DFT results

Co2Be3 (R-3m, no. 166) by DFT (r2SCAN) (remark: the magnetic order is undecided) -> magnetization M 0.4 μB/atom
ordered PtNiSi0.5Ge1.5 (Pm, no. 6), Pb replacing Pt (Pb_Pt) (next to 5 Ge, 4 Ni and 1 Si), 1 out of 8 by PET-OMat-S (machine-learned potential) -> energy of substitution 3.8 eV
RhBe2 (Fd-3m) by DFT (r2SCAN) -> atomic volume 10 Å^3/atom
Cs2CoPdF6 (P4/mmm, no. 123), double counting: following, kelvin: 600 by PBEsol+DMFT at 600 K -> DMFT magnetic-ion character of the band-edge states (lesser of the two edge values, 0 if there is no gap or a broad band defines it) 27 %
Rb2Pt3Nb2O12 (C2/m) by r2SCAN+rVV10 -> D_calc 5.95 g/cc, energy above the convex hull of competing phases 79 meV atom⁻¹, atomization energy per atom 5.26 eV atom⁻¹
BaCr2H6 (Cmmm, no. 65) by DFT (r2SCAN) -> current spin polarization P (maximized over direction) 0.0 %, max. AM spin splitting 0.00 eV, mean altermagnetic spin-splitting energy ⟨ΔE⟩ 0.000 eV
BiAlO3 (Cm, no. 8) by DD-r2SCANH with spin-orbit coupling -> minimum direct energy gap less the fundamental gap with the dielectric-dependent hybrid DD-r²SCANH 0.45 eV
ThBeSi (P6_3/mmc, no. 194) by isotropic Eliashberg theory in PBEsol -> superconducting critical temperature Tc from the isotropic Eliashberg equations 0.0 K
Ba2TiSi2O8 (P4bm, no. 100), gap: G0W0, wavelength: 589, thickness: 500 by G0W0@r2SCAN -> computed G₀W₀ quasiparticle gap to which the spectrum is aligned 7.06 eV
NaAl3P2Se2 (P-4m2, no. 115) by r2SCANh -> ΔEf -1.0 eV atom⁻¹
LiCdPS4 (I-4), on the lattice of LiZnPS4 by DFT-PBEsol -> average nearest-neighbour interatomic distance 2.144 Å, average distance from the Cd site to its 4 nearest neighbors 2.482 Å
ZrWAlC (P-6m2, no. 187) by DFT-PBEsol (remark: doubtful: the k-mesh, or the interpolation on it, may be too coarse) -> electron-phonon coupling strength λ 0.745
PI4Br (R3m, no. 160) by r2SCAN+D4 -> D_calc 3.65 g/cc, energy above the convex hull of competing phases 5 meV atom⁻¹
ordered Cd0.5Zn0.5O (P3m1, no. 156), biaxially strained by +1% in the (0001) plane by MACE-MPA-0+D3(BJ) (machine-learned potential) -> atomic volume 14 Å^3/atom
ordered In0.5Ga0.5N (P-4m2, no. 115) by DFT-PBEsol -> lowest zone-center optical phonon frequency (negative if imaginary) 91.10 cm^-1, average lattice thermal conductivity at 300 K 66.01 W/(m K), 300 K lattice thermal conductivity (LTC) transverse to the c axis 74.56 W/(m K), lattice contribution to the c-axis thermal conductivity at 300 K 48.91 W/(m K), directionally averaged lattice thermal conductivity at 300 K without isotope scattering 69.74 W/(m K)
ZnInIO6 (P42nm), (110) surface, against: SiC by r2SCAN+rVV10 -> surface ionisation energy I at the semilocal level 8.52 eV, semilocal electron affinity χ = E_vac − EC 7.24 eV
rock-salt CoO, double counting: following, kelvin: 600 by PBEsol+DMFT at 600 K -> DMFT magnetic-ion character of the band-edge states (lesser of the two edge values, 0 if there is no gap or a broad band defines it) 0.0 %
RbGeCl3 (P2_1/m, no. 11) by rev-vdW-DF2 -> D_calc 2.89 g/cc, energy above the convex hull of competing phases -68 meV atom⁻¹
Zr2HfCN2 (P-3m1, no. 164) by DFT-PBE (remark: doubtful: it includes the strain energy of another functional's geometry) -> ΔEf -1.5 eV atom⁻¹
layered LiCoO2 (R-3m) by PET-MAD-S 1.6+D3(BJ) (machine-learned potential) (remark: doubtful) -> average lattice thermal conductivity at 300 K 27.89 W/(m K), 300 K lattice thermal conductivity (LTC) transverse to the c axis 37.73 W/(m K), lattice contribution to the c-axis thermal conductivity at 300 K 8.192 W/(m K), directionally averaged lattice thermal conductivity at 300 K without isotope scattering 28.43 W/(m K); vs experiment: thermal conductivity = 4 W/(m K) (polycrystal, 280 K, steady-state)
Lu (P63/mmc), at 8 GPa by DFT (r2SCAN) -> lowest zone-center optical phonon frequency (negative if imaginary) 78.07 cm^-1, phonon-induced electrical resistivity parallel to the basal plane at 300 K 65.76 uOhm cm, e-ph resistivity at 300 K (I ∥ c) 28.43 uOhm cm, electron-phonon coupling strength λ 0.820, electron MFP at 300 K 2.175 nm; vs experiment: Lu (P63/mmc) at ambient pressure: resistivity = 76.6 μΩ cm (in the basal plane, 295 K, handbook value), resistivity = 34.7 μΩ cm (single crystal, along c, 298 K), electron–phonon coupling constant = 0.31
ordered Ga0.5In0.5P0.5Sb0.5 (R3m, no. 160), uniaxial [0001] strain of +1.6%, laterally clamped by revPBE+D3 -> ΔE vs. the undeformed cell 2.402 meV atom⁻¹, uniaxial stress σ (positive in tension) 1.779 GPa
CaAlSiH (P3m1, no. 156), biaxially strained by -1% in the (0001) plane by DFT-PBEsol -> Voigt–Reuss–Hill shear modulus 42.36 GPa, E_VRH 103.0 GPa, stiffness matrix element C11 165.5 GPa, stiffness matrix element C12 56.69 GPa, stiffness matrix element C13 29.74 GPa
Ti2Ir (I4/mmm, no. 139) by DFT-PBE -> D_calc 10.32 g/cc, atomization energy per atom 6.68 eV atom⁻¹, D(EF) 0.42 per eV per atom